formula & space group & case & functional & result & experiment \\
\hline
Co$_2$Ni & P-3m1 & - & GGA-PBEsol & phonon-limited resistivity at 300 K 2.0 μΩ cm & - \\
NiPt$_2$F$_{11}$ & Ibam & - & r2SCAN+U+rVV10 & calculated band gap with spin-orbit coupling 0.00 eV & - \\
lithium iron dioxide & Pnma & - & HSE06 hybrid DFT & largest atomic moment 3.99 μB; magnetisation 0.00 T; lead of parallel spins over the best other order -116 meV per magnetic atom & LiFeO2 (tetragonal, I41/amd): ordered moment 4.5 μB (for Fe, 77 K) \\
La$_6$Pd$_{13}$Zn$_4$ & Im-3m & - & r2SCAN meta-GGA & electron phonon coupling lambda 0.25; three lowest branches share of lambda 10 %; superconducting temperature 0.00 K; superconducting temperature anisotropic 0.00 K; Sommerfeld coefficient with phonon enhancement 25 mJ/(K² mol of formula units); states of both spins at Fermi level 0.37 per eV per atom & - \\
La$_4$N$_3$ & Pm-3m & - & optB88-vdW & volume 20.9 Å³/atom & - \\
cubic GeTe (110)/rhombohedral Ga$_7$Te$_{10}$ (01-12) junction & - & - & r2SCAN+rVV10 & work of separation 0.53 J/m²; shortest distance across 2.54 Å; interface dipole -0.38 eV & - \\
MnAs$_2$S$_4$ & C2/m & at 300 K & r2SCAN+rVV10 & frequency below which heat is carried (50%) 44 cm-1; frequency below which heat is carried (90%) 144 cm-1 & - \\
Cs2CuF6 & I4/mmm & - & r2SCAN meta-GGA & shear modulus 7 GPa; Young's modulus 18 GPa & - \\
α-quartz silicon(IV) oxide & P3$_2$21 & $\mathrm{B_{Si}}$-$\mathrm{Sn_{Si}}$ associate & HSE06 hybrid DFT & binding energy (positive if they attract) (between neutral defects) 0.37 eV & - \\
FePt$_6$Zn & P4/mmm & - & r2SCAN meta-GGA & interband ε2 (3 eV) 16; interband ε2 (5 eV) 5.1 & - \\
Bi2WO4(TeO3)2 & C2/c & O vacancy, site 8f at 0.0 0.1 0.9 & r2SCAN+rVV10 with HSE06 band edges & zero phonon line (electron capture at charge +1) 2.10 eV; relaxation energy (electron capture at charge +1) 0.67 eV; mean phonon energy (electron capture at charge +1) 55 meV; lower bound on the Huang Rhys factor (electron capture at charge +1) 12.1; classical barrier to nonradiative capture (electron capture at charge +1) 0.77 eV; emission peak if radiative (electron capture at charge +1) 1.43 eV & - \\
VO(SO$_4$)·H$_2$O & P2$_1$2$_1$2$_1$ & - & r2SCAN+U & site moments (V) 0.77 μB & - \\
liberite (lithium beryllium silicate) & - & - & HSE06 hybrid DFT & electronic permittivity 2.63; refractive index 1.62; birefringence 0.015; reflectance below the gap 0.056; electronic polarisability 5.90 Å³ per formula unit & refractive index 1.633 (liberite, at 589 nm, middle principal value) \\
Sr8Mg & I4/mmm & - & r2SCAN meta-GGA & formation energy 0.03 eV/atom & - \\
magnesium metagermanate & Pmma & - & r2SCAN meta-GGA & energy above hull 81 meV/atom; cohesive energy 5.09 eV/atom; density 4.20 g/cm³ & MgGeO3 (ilmenite, R-3): density 4.97 g/cm³ \\
MgBeSe$_2$ & I-42d & - & r2SCAN meta-GGA & bulk modulus 63 GPa & - \\
CoRu$_2$Sb & Fm-3m & - & WC & density of states within about 0.2 eV of the Fermi level 1.040 states/eV per atom; mean Fermi velocity 2.139 10⁵ m/s; spin polarisation near the Fermi level -31.53 %; largest spin moment on one atom 1.780 μB & - \\
LaBi$_2$O$_4$Cl & P4/mmm & +1% biaxial strain in the (001) plane, other dimensions held & HISS & mean electron effective mass 0.31 m_e & - \\
SrPdAuSi2 & F222 & - & r2SCAN+SOC & calculated band gap 0.00 eV & - \\
BaBiO(BO$_3$) & Pnma & - & r2SCAN meta-GGA & bulk over shear modulus 1.76; longitudinal sound speed 3.83 km/s; transverse sound speed 2.18 km/s; mean sound speed 2.42 km/s; Debye temperature 289 K; minimum lattice thermal conductivity 0.73 W/(m K) & - \\
BSF & P2$_1$/m & - & r2SCAN+rVV10 & bulk over shear modulus 1.84; longitudinal sound speed 4.08 km/s; transverse sound speed 2.29 km/s; mean sound speed 2.55 km/s; Debye temperature 309 K; minimum lattice thermal conductivity 0.80 W/(m K) & - \\
Ba$_5$Nb$_4$O$_{15}$ & P-3m1 & $\mathrm{Na_{Ba}}$ defect (site 3 of 3), 1 in 5 & DD-RSH-CAM & calculated widest gap near the Fermi level 3.235 eV; calculated gap between filled and empty levels 1.388 eV; net spin moment of the cell 1 μB; largest spin moment on one atom 0.675 μB & undoped Ba5Nb4O15 (P-3m1): band gap 3.59 eV (powder, UV-vis diffuse reflectance) \\
Ba3CaP2N6 & P-3m1 & - & r2SCAN meta-GGA & field gradient Vzz (N) -3.97 ×10²¹ V/m²; field gradient's asymmetry (N) 0.47; quadrupole coupling size (N) 1.96 MHz; highest NQR line (N) 1.70 MHz & - \\
HoAgSe2 & I41md & - & r2SCAN meta-GGA & electrons per atom (filled shells, Ag 4d) 9.9; band centre from the valence band top (filled shells, Ag 4d) -3.82 eV; electrons per atom (filled shells, Ho 5d) 1.8; electrons per atom (filled shells, Se 4p) 4.8; band centre from the valence band top (filled shells, Se 4p) -3.26 eV & - \\